Simulation summary

Compound, Space group, Case, Method, Result, measured
spinel CdCr2S4, Fd-3m, -, r2SCAN+D4, a 10.242 Å, "a = 10.247 Å (cubic spinel, 300 K, X-ray diffraction)"
Mg₂Cd₂Te₃Se, C2, -, r2SCAN+rVV10 shifted to the HSE06 gap, n(0) 2.42; ε_inf 5.86; index of refraction n for 589 nm light 2.64; Δn(λ → ∞) 0.006; refractive-index anisotropy at 589 nm 0.010; direct absorption edge (α = 1 μm⁻¹) 2.40 eV, -
La₀.₂₅Y₀.₇₅VO₃, P2₁/c, randomly mixed alloy, r2SCAN+U, mixing energy per atom (ΔE_mix) 14.2 meV per atom; interaction parameter Ω 0.380 eV per shared site; total spin moment per atom 0.40 μB/atom; crystal density 5.77 g/cc; departure of the cell volume from Vegard's law (positive if larger) 0.2 %, -
BiPoBr, P3m1, -, r2SCAN+rVV10, single-crystal elastic constant C11 54.2 GPa; single-crystal elastic constant C12 16.1 GPa; single-crystal elastic constant C13 15.6 GPa; single-crystal elastic constant C33 31.4 GPa; single-crystal elastic constant C44 12.8 GPa; single-crystal elastic constant C14 -7.0 GPa, -